| formula | symmetry | method | result | lab value |
|---|---|---|---|---|
| Ni1 Ru1 Ta1 Zn1 | F-43m | DFT (r2SCAN) | cohesive energy with SOC 5.20 eV per atom | - |
| stannite Cu2CdSnSe4 | I-42m | DFT (r2SCAN) | volume 24.6 Å3/atom | volume = 24.26 Å³/atom (diffraction) |